First-principles data

We ran r²SCAN+rVV10 on BaYCuSe3 in Cmcm and found that its net magnetization is 0.0 μB per atom.
We ran r²SCAN+U on RbCoF4 in P-62m and found that its largest atomic magnetic moment is 3.07 Bohr magnetons, its magnetisation μ_0M is 0.00 T and its energy change from FM to the most stable non-FM ordering is -95 meV per magnetic atom.
When NaSbP2S6 in #7 is calculated with hybrid DFT (HSE06), the theoretical direct band gap is 2.25 eV and the theoretical band gap with SOC is 2.18 eV.
We ran HSE03 on V6O13 in C2/m (-1.5% biaxial strain in the (001) plane) and found that its net magnetization is 0.2 μB per atom.
We ran optB88-vdW on B2 ruthenium aluminide and found that its V/N is 14 Å^3/atom. Measurements on it find a volume of 13.39 Å³/atom (diffraction).
When Na3LuF6 in #146 is calculated with r²SCAN+rVV10 (remark: without LO-TO splitting), the highest Γ-point phonon frequency is 480 cm⁻¹.
We ran HSE06 with spin-orbit coupling on ordered BiI0.5Br0.5 in #12 and found that its theoretical E_gap is 0.0 eV. In experiments on BiI0.5Br0.5 (alloy, C2/m), the band gap is 0.1 eV (77 K, laser ARPES on cleaved).
When BP in Fm-3m is calculated with DFT (r2SCAN), the ΔE_f is 0.7 eV atom⁻¹. In experiments on BP (F-43m), the formation enthalpy is -115.5 kJ/mol (298 K, fluorine combustion calorimetry).
We ran DFT (r2SCAN) on EuCu3O4 in #223 and found that its largest atomic magnetic moment is 6.20 Bohr magnetons, its magnetisation μ_0M is 0.00 T, its absolute value of the spin polarization at E_F is 0.0 % and its energy change from FM to the most stable non-FM ordering is -102 meV per magnetic atom.
When Bi4(Te2O10)(IO3)2Cl2 in #9 is calculated with DFT (r2SCAN), the theoretical E_gap is 3.5 eV.
We ran DFT (r2SCAN) on Tl3PrTe4 in #166 and found that its V/N is 35 Å^3/atom.
We ran r²SCAN+D3 on ZrI3 (zirconium triiodide) in #193 and found that its ΔE_f is -1.1 eV atom⁻¹. When it is measured, the formation enthalpy is -431 kJ/mol (hexagonal).
We ran r²SCAN+U on LiCr2Cl6 in #5 and found that its theoretical E_gap is 0.6 eV.
When TiTaAlB6 in #187 is calculated with DFT (PBE), the net magnetization is 0.0 μB per atom.
We ran DFT (r2SCAN) on KF in F-43m and found that its density is 1.90 g/cm3, its ΔE vs. competing phases is 133 meV atom⁻¹ and its atomization energy per atom is 3.66 eV atom⁻¹. When KF (Fm-3m) is measured, the cohesive energy is 735 kJ/mol (atomization energy of the solid). When KF (cubic, Fm-3m) is measured, the density is 2.481 g/cm³.
We ran r²SCAN+D4 on Al2Si3O8(OH)2·H2O in #1 (no spin) and found that its density is 2.65 g/cm3.
We ran DFT (PBEsol) on rock-salt lutetium monosulfide in #225 and found that its incompressibility is 113 GPa.
When cadmium silicon phosphide chalcopyrite is calculated with r²SCAN+rVV10, the net magnetization is 0.0 μB per atom.
When an isolated sheet of BiSbTe2Se in #160 (2 layers) is calculated with LDA+SOC (remark: doubtful: it includes the strain energy of another functional's geometry), the cleaving energy is 0.4 J/m².
When high-pressure rhombohedral KO3Cl is calculated with DFT (PBEsol), the incompressibility is 16 GPa.
We ran DFT (r2SCAN) on LiScBe2Si2 in #164 and found that its density is 2.59 g/cm3, its atomization energy per atom is 4.12 eV atom⁻¹ and its electronic density of states at the Fermi level N(E_F) is 0.20 per eV per atom.
When diamond (carbon) (-1.6% biaxial strain in the (001) plane) is calculated with AIREBO (force field), the V/N is 5 Å^3/atom. When unstrained C (Fd-3m) is measured, the volume is 5.67 Å³/atom (313 K, diffraction).
We ran DFT (r2SCAN) on Os2SbAsTe2 in #2 and found that its ΔE_f is -0.2 eV atom⁻¹.
We ran DFT (r2SCAN) on TiMoGe in Pnma and found that its ΔE_f is -0.5 eV atom⁻¹.